Computed values

With DFT-r2SCAN, we obtain for Tl on a HfSiO4 substrate (remark: a learned potential made the glass; this method failed a lab check: effective work function on HfO₂) a gate electrode EWF of 3.85 eV.
With r²SCAN shifted to the HSE06 gap, we obtain for orthorhombic PuPbNa2F8 (Pmmm, no. 47) a static index of refraction (electronic only) of 1.62, a high-frequency dielectric constant of 2.64, a refractive index n (λ = 589 nm) of 1.67, an optical birefringence (λ → ∞) of 0.047, a Δn at 589 nm of 0.091 and a photon energy hν at the 1 per micron onset of direct absorption of 2.52 eV.
With DFT-r2SCAN, we obtain for TiFe6Ga6 (Immm) a site-projected magnetic moment of Ti of -0.08 μB.
With DFT-r2SCAN, we obtain for LuRu3O9 (P21/m) a K0 of 163 GPa.
With DFT-r2SCAN, we obtain for Aurivillius-phase W2Bi2O9 (Pbcn, no. 60) (at T = 300 K) a median mean free path Λ of thermal energy carriers of 3.8 nm, a median phonon group velocity (heat-carrying modes) of 1.9 km s⁻¹ and a median τ of heat-carrying phonons of 2.4 ps.
Calculations on Li on the Mg site in tetragonal Al2MgSiN4 (I-42m, no. 121) with r²SCAN with HSE06 band edges (remark: further charges may be stable) yield a 0–0 transition energy for electron capture starting from charge state 0 of 3.10 eV, a structural relaxation energy after a defect of charge 0 captures an electron of 0.85 eV, an average phonon energy for electron capture in charge state 0 of 78 meV, a lower bound to the Huang-Rhys S factor for electron capture at a centre in charge state 0 of 10.9, a classical electron capture barrier for charge state 0 of 1.48 eV and a peak emission energy Eem for electron capture at charge 0 (if radiative) of 2.24 eV.
Calculations on CoNb3Se8 (Pmm2) with r²SCAN+rVV10 yield a C44 of 11.9 GPa, a C55 of 47.6 GPa and a C66 of 11.9 GPa.
With GLLB-SC, we obtain for orthorhombic CdCu2SiS4 (Pmn2_1, no. 31) (2.5 GPa) a calculated direct band gap of 2.760 eV. Measurements on CdCu2SiS4 (Pmn21) at ambient pressure find an optical gap of 2.52 eV (at an unstated temperature, by diffuse reflectance spectroscopy).
Calculations on monoclinic CoCr3P4 (Pm, no. 6) with DFT-r2SCAN yield a ΔHf of -0.5 eV atom⁻¹.
With r²SCAN+U, we obtain for β-NiB4O7 (at T = 600 K) a phononic part of the thermal conductivity of 15 W/(m K), a κ_lat without phonon-isotope scattering of 15 W/(m K), a lattice contribution to the thermal conductivity with 100 nm grains of 10 W/(m K), a lattice thermal diffusivity of 3.4 mm²/s, a CV of 4.43 MJ/(m³ K) and a heat-capacity-weighted anharmonic linewidth (% of frequency) of 1.4.
With DFT-r2SCAN, we obtain for La3AuAl3 (C2/m) an absorptive part of the interband relative permittivity at 0.5 eV of 62, an absorptive part of the interband relative permittivity at 0.75 eV of 47, an absorptive part of the interband relative permittivity at 1 eV of 31, an absorptive part of the interband relative permittivity at 1.25 eV of 25, an absorptive part of the interband relative permittivity at 1.5 eV of 23 and an absorptive part of the interband relative permittivity at 2 eV of 21.
Calculations on Ta2W3N5 (Amm2) (at 5 GPa) with MGGAC yield an electronic density of states near the Fermi level (within about 0.2 eV) of 0.370 states/eV per atom.
With DFT-r2SCAN, we obtain for hexagonal Al2Fe3Ge (P6_3/mmc, no. 194) a C11 of 266 GPa, a C12 of 96.4 GPa, a C13 of 66.1 GPa, a C33 of 299 GPa and a C44 of 53.9 GPa.
Calculations on triclinic C16H13CuIN2P (P-1, no. 2) with r²SCAN+rVV10 yield a zz component of the I electric-field-gradient tensor in its principal axis system of 23.8 ×10²¹ V/m², an EFG asymmetry parameter η at the I site of 0.21, a size of the I NMR quadrupolar coupling CQ of 395 MHz and a frequency of the uppermost I NQR line of 118 MHz.
With DFT-r2SCAN, we obtain for tetragonal AuCuPdSc (I-4m2, no. 119) a Sc 3d contribution to N(EF) in states per eV per Sc atom of 0.69, a Pd 4d contribution to N(EF) in states per eV per Pd atom of 0.10, a Cu 3d contribution to N(EF) in states per eV per Cu atom of 0.068 and an Au 5d contribution to N(EF) in states per eV per Au atom of 0.041.
With r²SCAN with HSE06 band edges, we obtain for Al on the Si site in X2-Y2SiO5 (C2/c, no. 15) an acceptor ionization energy (-/0) of 1.44 eV and an Ec − ε(-/0) of 5.07 eV.